Simulation summary

1. Cu2Zn0.083Mg0.917SiSe4 (Pmn21), random solid solution: r2SCAN meta-GGA average Zn–Se nearest-neighbor distance 2.49 Å, average Mg–Se nearest-neighbor distance 2.59 Å
2. cubic ScN: DFT (PBEsol) (remark: without LO-TO splitting) maximum zone-center phonon frequency (no LO-TO splitting) 304 cm^-1; vs measured: ScN (Fm-3m): highest zone-centre phonon 340.7 cm⁻¹ (film, spectroscopic ellipsometry)
3. Mg2Rh2P (P4/mbm): r2SCAN meta-GGA principal component of the electric field gradient at the phosphorus site 4.91 ×10²¹ V/m², EFG asymmetry parameter η at the P site 0.00
4. Rb2Au3Tl (Pmma): r2SCAN meta-GGA electronic DOS at the Fermi energy 0.092 per eV per atom
5. LaCuZn2Ga (Imm2): r2SCAN meta-GGA elastic stiffness constant C44 48.1 GPa, elastic stiffness constant C55 50.7 GPa, elastic stiffness constant C66 20.7 GPa
6. ordered In0.6Al0.4As0.2Sb0.8 (R3m), at 1.5 GPa: r2SCAN meta-GGA unit-cell edge length a 4.424 Å, unit-cell edge length c 54.15 Å, crystal density 5.212 g cm⁻³, nearest-neighbor distance averaged over all atoms 2.659 Å, minimum first-shell distance around As 2.440 Å, longest As bond length in the first coordination shell 2.679 Å
7. cubic C (100) on ferroelectric orthorhombic HfO2 (100): r2SCAN+rVV10 with HSE06 band edges valence-band offset (C minus HfO2) 3.52 eV, conduction-band offset (C minus HfO2) 2.78 eV; vs measured: C on HfO2: Schottky barrier for electrons 2.05 eV (graphene contact); the interface of C with HfO2: valence band offset 2.6 eV (C's edge is the higher, 120 C ALD film on H-terminated diamond)
8. MoAl5 (Amm2): DFT (PBEsol) frequency of the lowest Γ-point optical mode (negative values denote imaginary frequencies) 129.3 cm^-1
9. glassy SnO2-In2O3-SiO2-Ga2O3 (molar ratio 46.5:17:27.7:8.8): r2SCAN+rVV10 (remark: a learned potential made the glass) harmonic specific heat at 100 K 0.176 J/(g K), harmonic specific heat at 150 K 0.261 J/(g K), harmonic specific heat at 200 K 0.329 J/(g K), harmonic specific heat at 250 K 0.381 J/(g K), harmonic specific heat at room temperature 0.421 J/(g K), harmonic specific heat at 400 K 0.475 J/(g K)
10. CsCr5Se8 (C2/m): r2SCAN meta-GGA elastic stiffness constant C44 33.6 GPa, elastic stiffness constant C55 25.7 GPa, elastic stiffness constant C66 35.3 GPa, elastic stiffness constant C15 2.3 GPa, elastic stiffness constant C25 6.6 GPa, elastic stiffness constant C35 12.7 GPa
11. Li3PrAs2 (P-3m1): r2SCAN meta-GGA m_e* in the ab plane 0.27 m_0, effective electron mass in the c direction 0.42 m_0
12. ZnGa2Al4 (P21/m): r2SCAN meta-GGA average Bader charge of Zn -0.38 e, average Bader charge of Ga -0.60 e, average Bader charge of Al 0.39 e
13. ordered Ba0.25Sr1.75CuCoO6 (Cm): r2SCAN+U Ba 5d PDOS at E_F (states/eV/Ba atom) 0.027, Sr 4d PDOS at E_F (states/eV/Sr atom) 0.026, Cu 3d PDOS at E_F (states/eV/Cu atom) 0.38, Co 3d PDOS at E_F (states/eV/Co atom) 0.25, O 2p PDOS at E_F (states/eV/O atom) 0.65
14. TiO2 (1 0 0) surface (Cmcm), on: cation: r2SCAN+U H2O adsorption energy at a metal or metalloid cation site -0.63 eV, NH3 adsorption energy at a metal or metalloid cation site -0.86 eV, H2O adsorption energy minus NH3 adsorption energy on a metal/metalloid cation 0.23 eV
15. amorphous In12Se88: r2SCAN+rVV10 (remark: a learned potential made the glass) volumetric mass density 4.56 g cm⁻³
16. C15H14N2O (P-1): r2SCAN+rVV10 average electron effective mass 2.80 m_0